Within PBEsol, ZnSiF6 (zinc silicofluoride) (Fm-3m) is found to have a formation energy of -2.8 eV/atom.
Within r2SCAN+U, CdNpO6Ra2 (Fm-3m) is found to have a net magnetic moment of 0.0 μB/atom.
Bi3AsTe3S3 (R3m) was studied in r2SCAN+rVV10, where its nearest neighbours (Bi–S) equals 2.76 Å, its nearest neighbours (As–S) equals 2.83 Å, its nearest neighbours (As–Te) equals 2.83 Å and its nearest neighbours (Bi–Te) equals 2.99 Å.
Within r2SCAN, PdSO4 (palladium(II) sulfate) (C2/c) (temperature: 300 K) is found to have a cubic forces at classical thermal displacements percent of harmonic of 14, a four phonon percent of heat carrying phonons scattering of 31 and a tunnelling percent of conductivity of 3.
Within r2SCAN+rVV10, Ag3Bi2CsK2 (R-3m) is found to have a quadrupole coupling size (Bi) of 225 MHz and a highest NQR line (Bi) of 37.5 MHz.
Within r2SCAN, Sr-åkermanite (strontium magnesium disilicate) (temperature: 600 K) is found to have a frequency below which heat is carried in 100 nm grains (50%) of 66 cm-1 and a frequency below which heat is carried in 100 nm grains (90%) of 504 cm-1.
Within HSE03, LaMg2Pt2 (I4/mmm) is found to have a volume of 21 Å³/atom.
Ba2HFCl2 (P-4m2) was studied in PBEsol, where its formation energy equals -2.5 eV/atom.
ClCsFe3K2O14P4 (P-1) was studied in r2SCAN+U, where its volume equals 15 Å³/atom. In experiments on it, the volume is 14.91 Å³/atom (293 K, diffraction).
Within r2SCAN, CrRh5Zn2 (I4/mmm) is found to have a magnetisation of 0.19 T and a spin polarisation at Fermi level of 26 %.
IrSr (P63/mmc) was studied in r2SCAN, where its reflectance (450 nm) equals 43 %, its reflectance (550 nm) equals 41 %, its reflectance (633 nm) equals 39 % and its reflectance (650 nm) equals 37 %.
Ir8NaO48Sr15Ta8 (P1) was studied in r2SCAN, where its net magnetic moment equals 0.0 μB/atom.
LuNbO4 (C2/m) was studied in HSE12, where its calculated band gap equals 5.5 eV.
Br6Cs2CuMn (P4/nmm) was studied in r2SCAN+U+rVV10 shifted to the HSE06 gap, where its calculated onset above band gap equals 0.17 eV, its onset of direct absorption at 10 per μm equals 1.43 eV, its direct absorption at 589 nm equals 26 per μm and its efficiency of an ideal solar cell 0.5 μm thick by direct absorption equals 27.9 %.
C10H6Br4Cl2CoN2 (P-4b2) was studied in r2SCAN+rVV10, where its electrons per atom (filled shells, Co 3d) equals 7.3, its band centre from the valence band top (filled shells, Co 3d) equals -1.97 eV, its electrons per atom (filled shells, C 2p) equals 2.7, its band centre from the valence band top (filled shells, C 2p) equals -5.94 eV, its electrons per atom (filled shells, N 2p) equals 3.5 and its band centre from the valence band top (filled shells, N 2p) equals -5.21 eV.
Within r2SCAN, Ti2Mn3Sb2 (R3m) is found to have a plasma frequency of 2.16 eV, a rms Fermi velocity of 2.32 ×10⁵ m/s, a resistivity times mean free path of 29.2 ×10⁻¹⁶ Ω m², a lowest plasma frequency of 1.89 eV, a highest plasma frequency of 2.28 eV and a resistivity times mean free path along best axis of 25.0 ×10⁻¹⁶ Ω m².